Within r²SCAN, Li$_2$SiSe$_3$ in Cmc2$_1$ is found to have a ΔE$_f$ of -1.01 eV per atom.

Y$_3$CuAl$_2$ in P4/mmm was studied in r²SCAN, where its ΔE$_f$ equals -0.36 eV per atom.

Within r2SCAN+rVV10, RbSnSbTe$_3$ in P2$_1$/m is found to have a ΔE$_f$ of -0.50 eV per atom.

Within LDA, C$_9$H$_{14}$Cl$_6$N$_2$O$_4$ in P2$_1$ (remark: doubtful: it includes the strain energy of another functional's geometry) is found to have a ΔE$_f$ of -0.55 eV per atom.

Within r2SCAN+rVV10, Al$_3$InB$_4$Sb$_6$As$_2$ in Cm is found to have a ΔE$_f$ of 0.17 eV per atom.

Within r2SCAN+rVV10, TmTe$_5$ in Cmcm is found to have a ΔE$_f$ of -0.60 eV per atom.

Ba2Zn2Sn in C2/c was studied in HSE06, where its ΔE$_f$ equals -0.37 eV per atom.

Within r²SCAN, Rb2Pt3TiI6Cl6 in P-1 is found to have a ΔE$_f$ of -1.11 eV per atom.

Within r2SCAN+rVV10, Tl$_2$PuSe$_3$ in C2/m is found to have a ΔE$_f$ of -1.05 eV per atom.

Li$_3$Al$_2$ in R-3m was studied in r2SCAN+D3, where its ΔE$_f$ equals -0.20 eV per atom.

Within r2SCAN+rVV10, NH$_4$SCN in P2$_1$/c is found to have a ΔE$_f$ of -0.22 eV per atom. In experiments on it, the formation enthalpy is -20 kcal/mol (thiocyanate, single crystal).

Within r²SCAN, Y$_3$Mg$_3$CuAg$_2$ in P-62m is found to have a ΔE$_f$ of -0.26 eV per atom.

Li$_4$CrSbO$_6$ in C2 was studied in r2SCAN+U, where its ΔE$_f$ equals -2.21 eV per atom.

Within r²SCAN, Cd5ZnTe4Se2 in Cm is found to have a ΔE$_f$ of -0.62 eV per atom.

Within r2SCAN+SOC, WAg$_2$Cu in I4/mmm is found to have a ΔE$_f$ of 0.87 eV per atom.

Within vdW-DF3-opt2, cubic cesium lead trichloride is found to have a ΔE$_f$ of -1.68 eV per atom.

MgSn$_2$P$_2$ in R-3m was studied in PET-MAD-S 1.6 (machine-learned potential), where its ΔE$_f$ equals -0.27 eV per atom.

Within PBEsol, B2 IrAl in Pm-3m is found to have a ΔE$_f$ of -0.93 eV per atom. Experimentally, it has a formation enthalpy of -185.5 kJ/mol (powder, direct synthesis calorimetry).

YPtSn$_2$ in P4/nmm was studied in r²SCAN, where its ΔE$_f$ equals -0.80 eV per atom.

Within r²SCAN, cubic boron antimonide is found to have a ΔE$_f$ of 0.30 eV per atom.

Within r²SCAN, GeSi$_{23}$O$_{48}$ in Cmmm (treated as non-magnetic) is found to have a ΔE$_f$ of -2.82 eV per atom.

Ti3Se in Cmcm was studied in HSE06, where its ΔE$_f$ equals -0.73 eV per atom.

Mg4RhZn3 in P4/mmm was studied in r²SCAN, where its ΔE$_f$ equals -0.22 eV per atom.

TiRu$_3$Al$_2$ in Cmmm was studied in vdW-DF (remark: doubtful: it includes the strain energy of another functional's geometry), where its ΔE$_f$ equals -0.70 eV per atom.

Ti$_2$Ni$_3$Ir$_3$ in Pmmm was studied in r²SCAN, where its ΔE$_f$ equals -0.62 eV per atom.

KCuU$_2$V$_2$O$_{12}$ in P2$_1$/c was studied in r2SCANh, where its ΔE$_f$ equals -2.75 eV per atom.

In$_2$SnBi$_3$ in P2$_1$/m was studied in r2SCAN+rVV10, where its ΔE$_f$ equals 0.04 eV per atom.

CrOF in Pmn2$_1$ was studied in r2SCAN+U, where its ΔE$_f$ equals -2.62 eV per atom.

magnesium ditantalate in P4$_2$/mnm was studied in r2SCANh, where its ΔE$_f$ equals -3.15 eV per atom.

Within r²SCAN, Y$_6$NiSe$_3$S$_2$ in C2/m is found to have a ΔE$_f$ of -1.87 eV per atom.

V$_4$O$_7$F$_5$ in P1 was studied in r2SCAN+U, where its ΔE$_f$ equals -2.57 eV per atom.

Within PET-OMat-S (machine-learned potential), Ta$_2$NbN$_3$ in P-62c is found to have a ΔE$_f$ of -1.14 eV per atom.